{"compound": "Zr2Co2Zn", "space_group": "P4/mbm, tetragonal", "method": "r2SCAN meta-GGA", "volume [Å³ per atom]": 16.2}
{"compound": "Ba3Mn2S6", "space_group": "I4/mmm", "method": "optB88-vdW", "magnetic moment [μB per atom]": 0.74}
{"compound": "Ag2Se", "space_group": "Cmcm", "method": "r2SCAN meta-GGA", "electrons per atom (filled shells, Ag 4d)": 9.9, "band centre from the Fermi level (filled shells, Ag 4d) [eV]": -4.23, "electrons per atom (filled shells, Se 4p)": 4.8, "band centre from the Fermi level (filled shells, Se 4p) [eV]": -3.12}
{"compound": "Pd4Se3S5", "space_group": "P3m1, trigonal", "method": "r2SCAN+D3(BJ)", "volume [Å³ per atom]": 18.2}
{"compound": "CoRuF6", "space_group": "R-3", "method": "HSE06 hybrid DFT", "calculated least direct gap [eV]": 2.42}
{"compound": "AgMgPt2O6", "space_group": "Cmmm", "method": "HSE06 hybrid DFT", "calculated band gap [eV]": 1.69}
{"compound": "SrAu2Al2", "space_group": "P4/nmm, tetragonal", "method": "PBEsol + SOC", "plasma energy (a) [eV]": 5.1, "plasma energy (c) [eV]": 2.9}
{"compound": "SnGeS3", "system": "freestanding sheet", "method": "DFT (PBEsol)", "electron affinity [eV]": 3.77}
{"compound": "BN", "space_group": "F-43m, cubic", "system": "biaxial ε∥ = -1%, (111) plane", "method": "DFT (PBEsol)", "volume [Å³ per atom]": 5.8, "measured": "unstrained BN (F-43m): volume = 5.91 Å³/atom (diffraction)"}
{"compound": "Mg3ZnPb2S4Se2", "space_group": "P1", "system": "-1.5% biaxial strain in the (001) plane", "method": "HSE06 hybrid DFT", "longest distance from Mg to its first shell of neighbours [Å]": 2.647, "strain normal to the (001) plane [%]": 1.893}
{"compound": "YCuW2O8", "space_group": "P-1, triclinic", "system": "F_O center, 2i site at (0.49, 0.27, 0.07)", "method": "r2SCAN with HSE06 band edges", "emission width at 300 K (hole capture at charge 0) [eV]": 0.55}
{"compound": "Fe2Be", "space_group": "I4/mcm", "system": "u: 0.5, j: 0.1, double counting: fixed, bands: r2scan, kelvin: 600", "method": "r2SCAN+DMFT at 600 K with U = 0.5 eV, J = 0.1 eV and a fixed double counting", "remark": "with mostly assumed scattering", "paramagnet's electronic thermal conductivity at 600 K by DMFT [W/(m K)]": 32.7}
{"compound": "NiPt2Cu3", "space_group": "Pmmm, orthorhombic", "method": "HSE12s", "remark": "doubtful", "volume [Å³ per atom]": 13.3}
{"compound": "Cu4Te5S", "space_group": "Pmmn, orthorhombic", "method": "r2SCAN meta-GGA", "phonon-limited resistivity at 300 K along the best direction in r2SCAN [μΩ cm]": 72.66}
{"compound": "BaRhInSn", "space_group": "R3m", "method": "r2SCAN meta-GGA", "absorption of a small sphere in water (400 to 700 nm) [μm²/μm³]": 25, "absorption of a small sphere in water (700 to 1350 nm) [μm²/μm³]": 9.1}
{"compound": "BaWF7", "space_group": "P21/c, monoclinic", "method": "r2SCAN+U", "magnetic moment [μB per atom]": 0.11}